DFT results

formula, symmetry, theory, remark, formation enthalpy [eV/atom], measured
orthorhombic Be1 C4 Mg1, Cmmm, GGA-PBEsol, -, 0.68, -
orthorhombic Bi1 P1 Te1, Pnma, BEEF-vdW, doubtful: it includes the strain energy of another functional's geometry, 0.11, -
tetragonal Ge2 Ti1 Zr2, P4/mbm, MS1, doubtful: it includes the strain energy of another functional's geometry, -0.85, -
orthorhombic Hg2 Pb1 Te4 Zn1, Pmm2, r²SCAN, -, -0.28, -
monoclinic Co1 Li2 O12 P4, P2/c, HSE, -, -2.25, -
tetragonal Ag1 Cd1 Cu1 Se4 Si1, I4̄, r²SCAN, -, -0.45, -
Al3NP2, P3m1, r²SCAN, -, -0.73, -
rhombohedral F2 Ni6 O5, R3̄m, HSE06+D3, -, -1.67, -
Nb3Sb2Te5, P42/mnm, r²SCAN, -, -0.47, -
orthorhombic La1 Na1 O6 Zr2, Pmn2₁, r²SCAN, -, -3.53, -
rhombohedral In1 Rh1 Te2, R3̄m, MACE-MPA-0 (machine-learned potential), -, -0.25, -
CaZn2CoTe4, Pmn21, r²SCAN, -, -0.74, -
hexagonal C1 Re3 W2, P6̄m2, r²SCAN, -, 0.08, -
triclinic As1 Br4 S4 Sb3, P1, r²SCAN+rVV10, -, -0.47, -
rhombohedral Au6 Mg1 Zn8, R3̄, r²SCAN, -, -0.25, -
monoclinic Ba1 F7 Mo1, P2₁/m, r²SCAN+U, -, -3.23, -
monoclinic Hf3 O5, C2, r²SCAN, -, -3.52, -
Ru6CuP4, P-6m2, r²SCAN, -, -0.43, -
monoclinic Au1 Cs6 H5, C2/m, r²SCAN+rVV10, -, -0.27, -
ZnNiCoScO5, P3m1, r²SCAN+U, -, -1.96, -
orthorhombic Al2 Cd1 O4, Pnma, r²SCAN, -, -2.68, "Al2 Cd1 O4 (Fd-3m): formation enthalpy = -1917 kJ/mol (298 K, Kubaschewski's thermochemical tables)"
cubic Ga1 Li2 Mg1, Fm3̄m, r²SCAN, -, -0.21, -
trigonal N1 O1 P1 Th2, P3m1, r²SCAN, -, -2.57, -
orthorhombic S1 Te3 Zn4, Pmn2₁, r²SCAN, -, -0.64, -
ZnZrF6, R-3, r²SCAN, -, -3.48, -
trigonal Mg1 N3 Ti2, P3̄m1, r²SCAN, -, -1.70, -
A15 Zr3Au, Pm-3n, revPBE+D3, -, -0.39, -
CeBr4, P2/c, r²SCAN+rVV10, -, -1.70, -
Pb2CdZnO2S2, P3m1, r²SCAN+rVV10, -, -1.05, -
tetragonal Ba1 Cu1 La1 O6 Ti1, P4/mmm, r²SCAN+U, -, -2.87, -
rhombohedral S1 Sb3 Sc1 Te5, R3m, r²SCAN+rVV10, -, -0.47, -
orthorhombic As1 O5 Ta1, Pnma, r²SCAN, -, -2.22, -